DFT results

Task: estimate the HSE06+D3 result for Ni2O(SO4)2·9H2O in P1, no. 1.
Answer: calculated bandgap energy 3.0 eV

Q: What does HSE06 give for MgPd4Te in Amm2?
A: The calculated bandgap energy is 0.0 eV.

Task: estimate the PBEsol result for InZn in I41/amd, no. 141.
Answer: calculated bandgap energy 0.0 eV

Q: What does HSE06 give for Cr2N in P2/c, no. 13?
A: The calculated bandgap energy is 0.6 eV.
Measurements on Cr2N (P-31m) find a band gap of 0 eV (metallic, no gap).

Task: estimate the HSE06 result for Cu2PbSeTe2 in Cmc21, no. 36.
Answer: calculated bandgap energy 0.0 eV

Q: What does HSE12s give for the (110) surface of HgZnTe2 in I-42d (8.9 Å film)?
A: The calculated bandgap energy is 1.9 eV.

Q: What does r²SCAN+rVV10 give for Bi2Mn2Pd in I4/mmm, no. 139?
A: The calculated bandgap energy is 0.0 eV.

Task: estimate the r2SCAN result for Hf2MnTe4 in C2/m, no. 12.
Answer: calculated bandgap energy 0.0 eV

Q: What does GW (G₀W₀@r²SCAN) give for CaP2SrZn in Cmc21, no. 36?
A: The calculated bandgap energy is 1.9 eV.

Task: estimate the WC result for CoCr3Nb2 in R-3m, no. 166.
Answer: calculated bandgap energy 0.0 eV

Task: estimate the HSE06 result for Ca2CdIn in P4/mmm, no. 123.
Answer: calculated bandgap energy 0.0 eV

Task: estimate the HSE06 result for AgGaSTe in Cc, no. 9.
Answer: calculated bandgap energy 1.6 eV

Q: What does HSEsol give for TiNb2O6 in Pmn21?
A: The calculated bandgap energy is 1.3 eV.

Task: estimate the r²SCAN+rVV10 result for PuSe4Tl5 in C2/m, no. 12.
Answer: calculated bandgap energy 0.4 eV

Q: What does HISS give for CGe3Sn4 in P3m1, no. 156 (+3.6% [0001]/[1-100] shear strain)?
A: The calculated bandgap energy is 0.0 eV.

Task: estimate the r²SCAN+rVV10 result for PbRh10Sn in C2/m, no. 12.
Answer: calculated bandgap energy 0.0 eV

Task: estimate the r2SCAN result for B2 AlRu.
Answer: calculated bandgap energy 0.0 eV
When it is measured, the band gap is 0 eV (metallic, no gap).

Q: What does LDA give for CuLaO3 in R-3c, no. 167 (uniaxial strain ε = +2.4% along [0001])?
A: The calculated bandgap energy is 0.0 eV.

Q: What does r2SCAN give for NbGa in P21/m?
A: The calculated bandgap energy is 0.0 eV.

Q: What does DD-r²SCANH with spin-orbit coupling give for Mg4Se3Te in P-43m, no. 215?
A: The calculated bandgap energy is 3.7 eV.

Q: What does HSE06 give for Nb3Pt4Ta5 in I4mm, no. 107?
A: The calculated bandgap energy is 0.0 eV.

Task: estimate the HSE06 result for CsFeO5Pa in C2/c, no. 15.
Answer: calculated bandgap energy 1.7 eV

Task: estimate the GAM result for Si-III (-3% isotropic strain within the (001) plane).
Answer: calculated bandgap energy 0.0 eV
In the lab, unstrained Si (BC8, Ia-3) shows a band gap of 0.03 eV (direct).

Task: estimate the r2SCAN result for Ba2LaO6Sb in Fm-3m, no. 225.
Answer: calculated bandgap energy 4.9 eV

Task: estimate the r2SCAN result for CrNa2Se6V2 in C2/m, no. 12.
Answer: calculated bandgap energy 0.0 eV

Task: estimate the HSE06 result for Ni17S18 in R-3m, no. 166.
Answer: calculated bandgap energy 0.0 eV

Q: What does HSE06 give for C14H14N4O2 in P-1, no. 2?
A: The calculated bandgap energy is 4.8 eV.

Q: What does HSE06+D3 give for SiF4 in I-43m?
A: The calculated bandgap energy is 10.2 eV.

Q: What does r2SCAN give for Hf2Ni9Te in P4/mmm, no. 123?
A: The calculated bandgap energy is 0.0 eV.

Q: What does r²SCAN0 give for Cu2GeSe3 in Cc, no. 9 (+3.6% [100]/[010] shear strain)?
A: The calculated bandgap energy is 1.2 eV.
When unstrained Cu2GeSe3 (Cc) is measured, the band gap is 0.81 eV (300 K, optical absorption edge).

Q: What does LDA give for CO2 in Pbcn, no. 60 (under 2 GPa pressure) (remark: doubtful: the pseudopotential, basis or grid may have caused an error)?
A: The calculated bandgap energy is 7.2 eV.

Task: estimate the BEEF-vdW result for Zr2Au4ZnAl in P-3m1.
Answer: calculated bandgap energy 0.0 eV